DFT results

At the r2SCAN+rVV10 shifted to the HSE06 gap level, Tl2UBr6 (thallium uranium bromide) (P-1) shows a real part of the refractive index at 589 nm with the electric field 27° off the b axis of 1.98, a n(589 nm) at 5° from the a axis of 2.00 and a refractive index at 589 nm approximately along c* of 2.01.

According to r²SCAN, Fe<sub>5</sub>Ge<sub>3</sub> (C2/c) has a ρλ figure of merit along the worst transport axis of 19.5 ×10⁻¹⁶ Ω m² and a current spin polarization of 72 %.

According to r2SCAN shifted to the HSE06 gap, La<sub>17</sub>Al<sub>4</sub>Ge<sub>9</sub>N<sub>33</sub> (F-43m) has a zero-frequency electronic refractive index of 2.50, a clamped-ion dielectric permittivity ε(∞) of 6.25, a 589 nm refractive index of 2.65, a reciprocal dispersive power of 12, a direct absorption onset at α = 1 μm⁻¹ of 2.96 eV and a calculated E<sub>onset</sub> − E<sub>g</sub> of 0.14 eV.

According to r2SCAN+rVV10, NaSrInBr<sub>6</sub> (P-31c) has a Sr quadrupolar coupling constant C<sub>Q</sub> (absolute value) of 17.8 MHz, a highest NQR transition frequency for Sr of 2.96 MHz, an electric field gradient V<sub>zz</sub> at In of -0.28 ×10²¹ V/m², a η of the EFG at In of 0.00, an In quadrupolar coupling constant C<sub>Q</sub> (absolute value) of 5.19 MHz and a highest NQR transition frequency for In of 0.865 MHz.

At the MACE-MPA-0 (machine-learned potential) level, a neutral V<sub>O</sub> center (3-fold site) in RbScSe<sub>2</sub>O<sub>6</sub> (P6<sub>3</sub>mc) (40-atom cell, from the pure elements) shows a formation enthalpy of 2.92 eV.

According to r2SCAN+D3(BJ), ZrTiS<sub>4</sub> (P2/m) (-3% biaxial strain in the (100) plane) has an elastic strain energy of 22.85 meV per atom and a mean biaxial stress (tension positive) of -5.969 GPa.

According to r²SCAN, a neutral H<sub>i</sub> center in Sc<sub>2</sub>IrCo (P4/mmm) (32-atom cell) has a density of electronic states g(E) within roughly 0.4 eV on either side of the Fermi level of 0.344 states/eV per atom, a spin polarization near E<sub>F</sub> of 12.86 %, a M<sub>tot</sub> per cell of 3.249 μB and a largest atomic spin magnetic moment of 1.254 μB.

At the r2SCAN and r2SCAN+rVV10 level, CuAlGeTe<sub>4</sub> (I-4) (remark: signs depend on the cell's orientation) shows a linear electro-optic coefficient r<sub>63</sub> of 7.83 pm/V, a linear electro-optic coefficient r<sub>41</sub> of 7.80 pm/V, a linear electro-optic coefficient r<sub>51</sub> of 3.61 pm/V and a linear electro-optic coefficient r<sub>13</sub> of 2.32 pm/V.

According to r²SCAN, face-centered tetragonal In has a transition temperature T<sub>c</sub> calculated with μ* set to 0.10 of 5.0 K and a transition temperature T<sub>c</sub> calculated with μ* set to 0.16 of 3.5 K.

At the PET-OMat-S (machine-learned potential) level, CsZn2I5 (cesium zinc iodide) (C2) shows an atomic volume of 46.3 Å³ per atom.

At the GGA-PBEsol level, Ca<sub>2</sub>Sc<sub>6</sub>O (Fm-3m) shows a lowest ω<sub>opt</sub>(Γ) (< 0 if imaginary) of 93.65 1/cm.

At the r²SCAN level, MnCoGe (Pnma) shows a site-resolved magnetic moment (Mn) of 3.53 μB, a site-resolved magnetic moment (Co) of 0.73 μB and a site-resolved magnetic moment (Ge) of -0.09 μB. In experiments on it, the ordered moment is 3.54 μB (for Mn, 1.2 K, neutron powder diffraction) and the ordered moment is 0.63 μB (for Co, 1.2 K, neutron powder diffraction).